DFT results

rhombohedral Ca2Ir3Si (calcium iridium silicide) (#166) was studied in LDA, where its near-Fermi-level density of states (DOS, window half-width ≈ 0.2 eV) equals 0.615 states/eV per atom.
CsICl2(01-12) covered by MgCl2(0001) was studied in r2SCAN+rVV10 with HSE06 band edges, where its hole barrier from MgCl2 into CsICl2 equals -2.17 eV and its electron barrier from CsICl2 into MgCl2 equals 1.63 eV.
Within r²SCAN, Sc2Zn6Ge3 (P-62m) is found to have a magnitude of e²qQ/h at the Ge site of 11.8 MHz and a highest pure quadrupole resonance frequency of germanium of 1.93 MHz.
orthorhombic ScGe (scandium germanide) (#63) was studied in HISS, where its lowest q = 0 optical phonon frequency ν_opt (minus sign if imaginary) equals 119.3 cm-1.
melt-quenched amorphous 59.2SiO2–18.3B2O3–22.5TiO2 (mol%) was studied in r2SCAN+rVV10 (remark: a learned potential made the glass), where its ρ equals 2.37 g/cm^3.
Within r2SCAN+rVV10, amorphous Zn55Ga28Zr17 oxide (remark: a learned potential made the glass) is found to have an average BEC of Ga of 2.93 e, an average BEC of O of -2.16 e, an average BEC of Zn of 2.15 e and an average BEC of Zr of 4.89 e.
Within HSE06, monoclinic TiRhZn intermetallic (#15) is found to have an E_f of -0.67 eV/atom.
tetragonal KCdAs (potassium cadmium arsenide) (#129) was studied in r2SCAN+rVV10 shifted to the HSE06 gap, where its zero-frequency electronic refractive index equals 3.00, its ε_∞ equals 8.97, its real refractive index (589 nm) equals 3.40, its long-wavelength Δn equals 0.227, its birefringence at 589 nm equals 0.104 and its direct absorption onset at α = 1 μm⁻¹ equals 0.96 eV.
Within SCAN, D024 HfPd3 is found to have an E_f of -0.92 eV/atom. Experiment gives HfPd3 (P63/mmc) a formation enthalpy of -354 kJ/mol, or -0.9172 eV/atom (powder, direct synthesis calorimetry).
Within r²SCAN, Heusler TiCu2Al (under biaxial strain of -1.6% in the (001) plane) is found to have a calculated bandgap energy of 0.00 eV.
hexagonal BN(0001) covered by CaCd2P2(0001) was studied in r2SCAN+rVV10 with HSE06 band edges, where its hole barrier from CaCd2P2 into BN equals 2.78 eV and its electron barrier from BN into CaCd2P2 equals -1.12 eV.
Within r2SCAN+rVV10, Cu2CdGeTe4(001) with a CoPt(001) overlayer is found to have a minimum interfacial distance of 2.33 Å and an interface dipole (ID) of 0.114 eV.
Within r2SCAN+rVV10, cubic TlAg3MnSe4 (thallium silver manganese selenide) (#215) is found to have a volume-normalized absorption cross section of a small nanosphere in water (400–700 nm) of 10 μm²/μm³ and a volume-normalized absorption cross section of a small nanosphere in water (700–1350 nm) of 8.9 μm²/μm³.
Holes in tetragonal PbZr3O8 (lead zirconium oxide) (#121) was studied in HSE06 + SOC, where its Seebeck coefficient at 900 K and a carrier concentration of 1e+18 cm⁻³ equals 863 μV K⁻¹, its Seebeck coefficient at 900 K and a carrier concentration of 1e+19 cm⁻³ equals 665 μV K⁻¹, its Seebeck coefficient at 900 K and a carrier concentration of 1e+20 cm⁻³ equals 468 μV K⁻¹ and its Seebeck coefficient at 900 K and a carrier concentration of 1e+21 cm⁻³ equals 278 μV K⁻¹.
orthorhombic Sc2TiAl3 intermetallic (#74) was studied in r²SCAN, where its largest spin magnetic moment in an atom-centered sphere equals 0.80 μ_B.
melt-quenched amorphous 71.4SiO2–9.9La2O3–12.1TiO2–6.6ZrO2 (mol%) was studied in r2SCAN+rVV10 (remark: a learned potential made the glass), where its average BEC of La equals 3.96 e, its average BEC of O equals -1.89 e, its average BEC of Si equals 3.36 e, its average BEC of Ti equals 3.88 e and its average BEC of Zr equals 4.64 e.